First-principles data

r2SCAN+rVV10 gives C15H10BrClO3 (space group P-1) an E(VB) − E(VB−1) of 0.05 eV. r²SCAN predicts that Pt9Cu2Au (space group P4/mmm) has a volume-normalized absorption cross section of a small nanosphere in water (400–700 nm) of 14 μm²/μm³ and a volume-normalized absorption cross section of a small nanosphere in water (700–1350 nm) of 2.3 μm²/μm³. r²SCAN predicts that lithium orthoniobate (space group Pmn21) (600 K) has a lattice thermal conductivity κ_L of an individual 100 nm crystallite along the a axis of 4.4 W/(m K), a b-axis κ_ph within one 100 nm crystallite of 3.5 W/(m K) and a lattice contribution to the thermal conductivity along c within one grain of size 100 nm of 5.7 W/(m K). GGA-PBEsol gives Cs4KCuO2S (space group P4/mmm) a m_e* of 0.51 m_0. r2SCAN+rVV10 predicts that PbBiS2F (space group P4/nmm) has a m_e* of 0.30 m_0. HSE predicts that iridium trifluoride (0001) (space group R-3c) (terminated by a half-occupied layer of Ir, with 3 F beneath, from the bulk band edges) has a surface electron affinity χ of 4.76 eV. r²SCAN predicts that Ta_{Ti}⁰ in Ta3WTi2C6 (space group P-1) (supercell size: 24 atoms) has a D(E) averaged from about 0.4 eV below to about 0.4 eV above E_F of 0.291 states/eV per atom. GGA-PBEsol predicts that ZrSe (space group P-6m2) (lattice parameters set to ZrTe values) (remark: without LO-TO splitting) has a maximum zone-center phonon frequency (no LO-TO splitting) of 175 1/cm. r²SCAN predicts that HgMoF6 (space group R-3m) (remark: doubtful: two programs disagree under PBEsol) has a mean atomic volume of 18.9 A^3/atom. r²SCAN predicts that In2Ga5Sn2 (space group C2/m) has a mean atomic volume of 22.2 A^3/atom. GGA-PBEsol gives Ba3Ge2Si2 (space group Immm) (P = 4.5 GPa) a mean atomic volume of 26.0 A^3/atom. HISS+SOC gives Zr4CO3 (space group Pm-3m) (remark: doubtful: the cell and its end members may not have kept one structure) a mixing energy relative to ZrC and ZrO in the Fm-3m structure of -110.9 meV/atom. r²SCAN predicts that La2PdPtO6 (space group C2/m) has an incompressibility of 156 GPa. PBEsol on HSE06 bands + SOC predicts that p-type conduction in α-aluminium fluoride (space group R-3c) (remark: At their thermal speed the carriers would travel less than 0.5 nm between collisions, so transport in bands, which the calculation assumes, doesn't hold) has a total DOS mass m_d* at T = 300 K of 8.0 m_0, a band-edge effective density of states at T = 300 K of 56 ×10¹⁹ per cm³, a modelled thermopower at 300 K for a carrier density of 1 × 10¹⁸ cm⁻³ of 730 μV K⁻¹, a calculated maximum power factor S²σ at T = 300 K of 4.8 μW/(cm K²), an optical permittivity ε_opt of 1.90 and a static dielectric constant of 4.7. HSE gives lead fluorapatite (Pb5(PO4)3F) a calculated bandgap energy of 5.05 eV. r²SCAN predicts that Zr6TiGa2 (space group P-62m) has an avg. Im ε_inter for λ from 800 to 2500 nm of 43. r²SCAN gives LaMn5P3 (space group Cmcm) a largest local spin moment inside an integration sphere of 3.22 μ_B, an average spin splitting within 1 eV below the valence band maximum of 0.021 eV, an average spin splitting within 1 eV above the conduction band minimum of 0.021 eV, a maximum current spin polarization of 15 % and an energy by which the best altermagnetic configuration is favored over the best non-altermagnetic one of 2.0 meV per magnetic atom. GGA-PBEsol gives CaHOBr (space group P63mc) (lattice parameters set to SrHOBr values) a frequency of the lowest Γ-point optical mode (negative values denote imaginary frequencies) of 37.36 1/cm, a ⟨ε_∞⟩ of 3.108, a long-wavelength index of refraction (isotropic average) of 1.763 and a Δn (n_e − n_o) of -0.017. GGA-PBEsol gives Ga2AlB2N5 (space group R3m) (P = 3 GPa) a hole effective mass m_h* harmonically averaged over directions of 0.720 m_0. r²SCAN gives Mn2Pd9Bi (space group P4/mmm) a slope of ln(magnetic moment) vs. ln(volume) of 0.32 and a bulk modulus of 154 GPa. HSE predicts that silver zinc pyrophosphate (001) (space group P42/mnm) (terminated by a half-occupied layer of Ag, with 7 O beneath, from the bulk band edges) has a surface electron affinity χ of 2.29 eV. r²SCAN gives PdSi6 (space group R-3m) a mean atomic volume of 19.3 A^3/atom. HSE predicts that the (100) surface of InCu3Au4Sn4 (space group C2/m) (6.6 Å film) (remark: doubtful: it includes the strain energy of another functional's geometry) has a γ_surf of 0.64 J/m2. TASK predicts that Te2O2SeS (space group Pm) has a calculated bandgap energy of 2.29 eV. r²SCAN predicts that bismuth niobate (space group Cmc21) (+1% (001) biaxial strain) has a mean atomic volume of 14.1 A^3/atom. When unstrained BiNbO4 (P-1) is measured, the volume is 13.55 Å³/atom (diffraction). r²SCAN gives Rb2LiGaF6 (space group R-3m) a mean atomic volume of 14.0 A^3/atom. As measured, it has a volume of 14.17 Å³/atom (diffraction). PBE0 predicts that the (Y_{Ca} + H_{i}) complex in fluorite calcium fluoride (remark: Y_Ca–H_i(+2) is lower with its parts further apart) has a pairing energy for Y_{Ca}⁺¹ + H_{i}⁺¹ -> (Y_{Ca}–H_{i})⁺² (positive means attraction) of -0.60 eV. r²SCAN predicts that Zr6RhN (space group P-1) has a nearest-neighbour Zr–N distance of 2.20 angstrom and a nearest-neighbour Zr–Rh distance of 2.61 angstrom. r²SCAN predicts that Y5SiS4 (space group I4/m) has a superconducting energy gap of 0.019 meV, a London length λ_L of 46 nm, a superconducting coherence length of 6500 nm, a phonon-enhanced Sommerfeld coefficient of 11 mJ/(K² mol of formula units), a spin-summed Fermi-level DOS of 0.33 per eV per atom and a plasma frequency ω_p of 5.0 eV. HSE gives V_{O} in Mg6ZrO8 (space group Fm-3m) (site multiplicity 24, Wyckoff letter e, coordinates 0.24 0 0) (remark: The perfect crystal gains by a distortion that a defect or a carrier set off in another calculation, so it is probably unstable at 0 K, and these numbers are for the undistorted form) a trap level E_t − E_v (+2/+1) of 2.84 eV, a trap depth E_c − E_t (+2/+1) of 3.37 eV, a trap level E_t − E_v (+1/0) of 3.95 eV, a donor ionization energy (+1/0) of 2.27 eV, an acceptor ionization energy (0/-1) of 5.80 eV and a trap depth E_c − E_t (0/-1) of 0.42 eV. GGA-PBEsol predicts that CdPb5Se6 (space group C2/m) has a formation enthalpy of -0.52 eV per atom. r²SCAN gives MoRuRhIr (space group Pmmm) a DOS at the Fermi level (SOC included) of 0.57 per eV per atom.